Simulation summary

Within rev-vdW-DF2, a sheet of Ni2BiS (Pmma) (1 layer) is found to have a cleavage energy Ecl of 0.47 J/m^2.
Cd2SiO4 (Pbam) was studied in SevenNet-l3i5 (machine-learned potential), where its V/N equals 11.3 Å³ per atom.
Palladium on the copper site in CuPdSbS3 (P2_12_12_1) (in the growth that favours it most) was studied in r2SCAN with HSE06 band edges, where its ΔEf(q = 0) with the Fermi energy at the VBM equals 1.04 eV and its ΔEf(q = -1) with the Fermi energy at the VBM equals 1.82 eV.
Within r²SCAN, BaNiRhGe2 (I-4m2) is found to have a free-carrier plasma energy without interband screening of 3.49 eV, a lowest of the three principal unscreened plasma energies of 2.25 eV, a position of the lowest plasmon resonance of 12.42 eV, a localized surface plasmon resonance quality factor −ε1/ε2 at 633 nm of 0.27, a total solar absorptance of an opaque surface of 47 % and a visible light transmittance of a 10 nm film of 39 %.
a MgCdSSe(010) slab (Cm) (8.3 Å film) was studied in r2SCAN+D4, where its valence band maximum below the vacuum level equals 6.41 eV.
Within HSE06 with spin–orbit coupling, p-type conduction in Ba2SrF6 (Immm) (remark: The holes are so heavy that they may hop rather than move in bands, which the calculation assumes) is found to have a thermoelectric power at 300 K and a carrier density of 1e+18 cm⁻³ of 813 μV K⁻¹, a thermoelectric power at 300 K and a carrier density of 1e+19 cm⁻³ of 615 μV K⁻¹, a thermoelectric power at 300 K and a carrier density of 1e+20 cm⁻³ of 416 μV K⁻¹ and a thermoelectric power at 300 K and a carrier density of 1e+21 cm⁻³ of 219 μV K⁻¹.
Within r2SCAN+rVV10 with HSE06 band edges, N on Te's site in AgZnGaTe3 (Cm) (site 2a at 0.83 0 0.08, in the growth that favours it most) is found to have a formation energy with the Fermi level at midgap of 2.25 eV.
Heusler Ni2TiIn was studied in optB88-vdW, where its formation energy per atom equals -0.35 eV per atom. In experiments on it, the formation enthalpy is -114 kJ/mol, or -0.295 eV per atom (by high-temperature direct reaction calorimetry).
Within PBEsol, Sc2Ir11AuIn2 (I4/mmm) is found to have a V/N of 15.2 Å³ per atom.
Cs2TeI6 (Fm-3m) was studied in r2SCAN and r2SCAN+rVV10, where its total (electronic + ionic) dielectric constant equals 8.9.
Within r2SCAN+U, Li8Mn2Pa2O11 (P1) is found to have a second-order elastic constant C24 of 4.2 GPa, a second-order elastic constant C25 of -8.1 GPa, a second-order elastic constant C26 of -25.2 GPa, a second-order elastic constant C34 of -6.0 GPa, a second-order elastic constant C35 of -13.5 GPa and a second-order elastic constant C36 of 10.1 GPa.
NbRh2Zn (I4/mmm) (+5.4% shear strain between [001] and [110]) was studied in r²SCAN, where its R at 589 nm equals 55.16 %, its refractive index at a wavelength of 589 nm equals 4.697, its extinction coefficient at 589 nm equals 3.074 and its refractive index at a wavelength of 193 nm equals 1.143.
Sr2Ir3AuSn4 (P-4m2) was studied in r²SCAN, where its number of electrons in occupied 5d states per Ir atom equals 8.3, its barycentre of the filled part of the Ir 5d band referenced to the Fermi energy equals -2.35 eV, its number of electrons in occupied 5d states per Au atom equals 9.7, its barycentre of the filled part of the Au 5d band referenced to the Fermi energy equals -5.24 eV, its number of electrons in occupied 5s states per Sn atom equals 1.5 and its barycentre of the filled part of the Sn 5s band referenced to the Fermi energy equals -7.88 eV.
Ca2Ag9Sn (R-3m) was studied in r²SCAN, where its reflectance at a wavelength of 450 nm equals 68 %, its reflectance at a wavelength of 550 nm equals 72 %, its reflectance at a wavelength of 633 nm equals 72 % and its reflectance at a wavelength of 650 nm equals 72 %.
Within an independent-particle absorption spectrum (r2SCAN+rVV10, shifted to HSE06's gap), Na2NpSe3 (C2/m) (gap: HSE06, wavelength: 248, thickness: 500) is found to have a computed energy of the absorption threshold above the fundamental gap of 0.11 eV, a refractive index at a wavelength of 248 nm of 2.42 and an optical birefringence at 248 nm of 0.286.
Within r²SCAN, amorphous As16S84 (remark: a learned potential made the glass) is found to have a static relative permittivity εr of 5.547.
YUSe4 (C2/m) was studied in r2SCAN+rVV10, where its single-layer ionisation potential equals 6.46 eV, its depth of the monolayer conduction band minimum below the vacuum level equals 5.43 eV, its single-layer thickness (outermost atoms, center to center) equals 3.04 Å, its bulk layer spacing d equals 6.13 Å and its minimum interlayer atom–atom distance equals 3.87 Å.
Within r²SCAN, YGa2 (P6/mmm) is found to have a V/N of 20.8 Å³ per atom. When it is measured, the volume is 21.10 Å³/atom (diffraction).
Ti2O (P42/mnm) was studied in r²SCAN, where its formation energy per atom equals -1.94 eV per atom.
Within r2SCAN with spin–orbit coupling, YMoN3 (P2_1/m) is found to have an intrinsic S(900 K) along the σ_max axis of 494 μV K⁻¹, an intrinsic S at T = 900 K along the principal axis with the second-largest σ of -238 μV K⁻¹ and a thermopower S at 900 K (undoped, direction of third-highest electrical conductivity) of -365 μV K⁻¹.
Within r²SCAN, Ca2Si (P63/mmc) is found to have an electric field gradient Vzz at Si of 1.55 ×10²¹ V/m² and a quadrupole asymmetry parameter for silicon of 0.00.
coesite (SiO2) (+1.2% biaxial strain in the (100) plane) was studied in PBEsol, where its V/N equals 11.8 Å³ per atom. In the lab, unstrained SiO2 (C2/c) shows a volume of 11.38 Å³/atom (diffraction).
Within r²SCAN, Mn5Sb4 (P-6m2) is found to have a nearest-neighbour Mn–Sb distance of 2.52 Å and a smallest manganese–manganese separation d_min of 2.69 Å.
InGa4AlN6 (Pmm2) (temperature: 300, bands: hse06, carriers: holes, doping: 19) was studied in phonons at Γ and the response to a field (r2SCAN), where its total (electronic + ionic) dielectric constant passed to AMSET equals 10.1 and its effective polar phonon energy equals 86 meV.
The (111) surface of ZnGaGeN3 (C2221) was studied in r²SCAN (remark: may be polar), where its surface formation energy equals 2.33 J/m^2.
Within r2SCAN+U+rVV10, KDyVCl6 (P-31c) (remark: 4f levels left out) is found to have a hull distance of 29 meV/atom, a crystal density of 3.03 g/cc and a total magnetic moment without the 4f contribution of 3 μB per formula unit.
Pd4Au3Al (I4/mmm) was studied in HSE06, where its density of states N(E) averaged over approximately EF ± 0.2 eV equals 0.151 states/eV per atom.
LuCuS2 (P3m1) was studied in r²SCAN, where its frequency of the strongest Raman-active phonon equals 81 1/cm, its percentage share of the strongest Raman line in the spectrum's area equals 34, its differential Raman cross section per unit volume of the strongest line equals 1500 ×10⁻⁹ per cm per sr, its total Raman efficiency S_tot equals 4300 ×10⁻⁹ per cm per sr and its average electronic dielectric constant equals 7.68.
Mg2Al2S5 (P-3m1) was studied in TASK, where its computed band gap equals 3.38 eV.
Within PBEsol, Al2LaCu (F-43m) is found to have a lowest optical-branch frequency at the BZ center (negative for an imaginary mode) of 95.98 1/cm.
K2(PF6)F2 (C2/m) was studied in HSE06, where its computed band gap equals 4.37 eV.
Within r2SCAN+rVV10, Cs2Ag2TiTe4 (C222) is found to have an electron band mass of 0.89 m0.